Simulation summary

HSE gives Ca2CoFeO6 (space group P-1, No. 2) a calculated least direct gap of 0.73 eV. HSE predicts that ZrSe2Cl12 (space group Fdd2, No. 43) has a calculated least direct gap of 4.12 eV and a calculated band gap with spin-orbit coupling of 4.02 eV. HSE predicts that CuSc5Se8 (space group F-43m, No. 216) has a calculated least direct gap of 1.86 eV and a calculated band gap with spin-orbit coupling of 1.81 eV. HSE predicts that CsAgZn2Cl6 (space group C2/c, No. 15) has a calculated least direct gap of 4.31 eV and a calculated band gap with spin-orbit coupling of 4.24 eV. HSE gives NH4(HF)7F (space group P21/c) a calculated least direct gap of 9.98 eV and a calculated band gap with spin-orbit coupling of 9.98 eV. HSE gives Hg3Se2F2 (space group I213) a calculated least direct gap of 2.74 eV, a calculated band gap with spin-orbit coupling of 2.65 eV and a calculated least direct gap with spin-orbit coupling of 2.75 eV. HSE gives Na2BaPbCl6 (space group R3, No. 146) a calculated least direct gap of 5.22 eV, a calculated band gap with spin-orbit coupling of 4.59 eV and a calculated least direct gap with spin-orbit coupling of 4.61 eV. HSE gives Cr7(PO4)6 (space group P-1, No. 2) a calculated least direct gap of 2.17 eV. HSE predicts that CaSnSiO5 (space group C2/c, No. 15) has a calculated least direct gap of 5.43 eV and a calculated band gap with spin-orbit coupling of 5.33 eV. r²SCAN gives Na2Ru3O8 (space group C2/m) a calculated least direct gap of 0.37 eV. r2SCAN+rVV10 gives CuBr2·4H2O (space group P21/c, No. 14) a calculated least direct gap of 1.30 eV. HSE gives Cs3La2DySe6 (space group C2/m) (remark: 4f levels left out) a calculated least direct gap of 3.07 eV. HSE predicts that Cs4SnGe8 (space group Cm, No. 8) has a calculated least direct gap of 2.27 eV and a calculated band gap with spin-orbit coupling of 2.13 eV. HSE predicts that Zn2ScAlSe5 (space group R3m, No. 160) has a calculated least direct gap of 0.92 eV and a calculated band gap with spin-orbit coupling of 0.79 eV. HSE predicts that chalcopyrite zinc germanium arsenide has a calculated least direct gap of 0.98 eV, a density of 5.25 g/cm³ and an energy above competing phases of -55 meV/atom. In experiments on ZnGeAs2 (I-42d), the band gap is 1.16 eV (chalcopyrite) and the density is 5.32 g/cm³ (chalcopyrite). HSE predicts that C8H14Cl2N10 (space group P-1, No. 2) has a calculated least direct gap of 3.05 eV and a calculated band gap with spin-orbit coupling of 2.88 eV. PBE0 gives sodium bromate (NaBrO3) (space group P213, No. 198) a calculated least direct gap of 7.34 eV. GW (G0W0 from r2SCAN) predicts that MgZn3S4 (space group P-43m) has a calculated least direct gap of 4.02 eV, a quasiparticle weight at valence top of 0.78, a quasiparticle weight at conduction bottom of 0.82, a calculated band gap with spin-orbit coupling of 4.00 eV and a calculated least direct gap with spin-orbit coupling of 4.00 eV. Experiment gives Zn0.75Mg0.25S (alloy, P63mc) a band gap of 3.95 eV (film, 300 K, optical transmission). HSE gives NaCu2SbSe4 (space group I-42m, No. 121) a calculated least direct gap of 1.15 eV, a density of 4.77 g/cm³ and an energy above competing phases of 18 meV/atom. HSE predicts that CsCoF4 (space group P-1, No. 2) has a calculated least direct gap of 4.12 eV. HSE gives copper(II) selenite (CuSeO3) (space group P-1, No. 2) a calculated least direct gap of 3.17 eV. HSE predicts that Cs2Pd(CO3)2 (space group C2/m, No. 12) has a calculated least direct gap of 2.75 eV and a calculated band gap with spin-orbit coupling of 2.75 eV. HSE predicts that C18H16BrFO2 (space group P1, No. 1) has a calculated least direct gap of 4.92 eV and a calculated band gap with spin-orbit coupling of 4.85 eV. HSE predicts that Ti2Te2O5F5 (space group P21/m, No. 11) has a calculated least direct gap of 2.07 eV and a calculated band gap with spin-orbit coupling of 1.95 eV.